We ran r2SCAN on triclinic SrBa2OI4 [P-1] and found that its net magnetic moment is 0.00 μB/atom.

When beta-lead fluoride is calculated with r²SCAN+rVV10, the volume is 17.1 Å³/atom. As measured, it has a volume of 17.46 Å³/atom (diffraction).